Simulation summary

Crystal & Space group & System & Theory & Remark & Result & lab value \\
\hline
Fm-3m Li2O(111) on P63/mmc SrCuAs(0001) & - & - & r²SCAN+rVV10 with HSE06 band edges & - & hole barrier from the film into the substrate -3.99 eV; electron barrier from the substrate into the film 2.16 eV & - \\
Mn2 Sn5 Yb4 & C2/m & - & r2SCAN & - & Sn 5s electron count per atom (filled states) 1.3; mean energy of the filled tin 5s states measured from the Fermi level -7.57 eV; Sn 5p electron count per atom (filled states) 3.0; mean energy of the filled tin 5p states measured from the Fermi level -2.45 eV & - \\
Cs3 I5 In2 & C2/m & - & PET-MAD-S 1.6 (machine-learned potential) & - & formation energy from the elements -1.36 eV atom⁻¹ & - \\
Cu1 Se3 Th1 Tl1 & Cmcm & copper on the thorium site (Cu_{Th}) & r²SCAN+rVV10 with HSE06 band edges & further charges may be stable & unpaired electron number in the q = +1 state 2; unpaired electron number in the q = -1 state 0.00; unpaired electron number in the q = -2 state 1; unpaired electron number in the q = -3 state 0.00 & - \\
titanite-type CaGe2O5 & C2/c & -2% strain applied along the [010] axis & RS-DDH & - & calculated minimum vertical band gap 5.797 eV & - \\
Lu2 O4 Ra1 & Cmcm & - & PBE0, of the electrons alone, at long wavelengths & - & optical birefringence 0.059; index of refraction 1.972 & - \\
Pb4SeS2 & C2/m & - & SevenNet-l3i5 (machine-learned potential) & - & frequency of the highest optical mode at Γ in the computed cell 211.7 1/cm; alloy formation enthalpy from the R-3m parent compounds Pb4S3 and Pb4Se3 1.124 meV/atom & - \\
Se5 Ti1 & Cmcm & - & r²SCAN+D4 & - & exfoliation energy 15.0 meV Å⁻² & - \\
Cu2 Pt1 Y8 & C2/m & - & r2SCAN & - & volume dependence of the magnetic moment, ∂ln m/∂ln V 2.40; incompressibility K 54.6 GPa & - \\
S2 Sc2 Se1 & Immm & neutral sulfur vacancy (V_{S}), S-rich & r2SCAN & - & E_form 4.21 eV & - \\
manganese distannide & I4/mcm & - & r2SCAN & - & atomic volume 21.2 A^3/atom & volume 20.13 Å³/atom (diffraction) \\
B1 Cu2 N1 & P-3m1 & - & r2SCAN & - & degree of current spin polarization (negative when minority-spin dominated) 0.00 %; min. plasma freq. over all directions 0.03 eV; max. eigenvalue of the ωp tensor 6.61 eV; product of bulk resistivity and electron mean free path 15.5 10⁻¹⁶ Ω m²; best-axis ρλ product 10.3 10⁻¹⁶ Ω m²; square root of the Fermi-surface average of v_F² 8.94 10⁵ m/s & - \\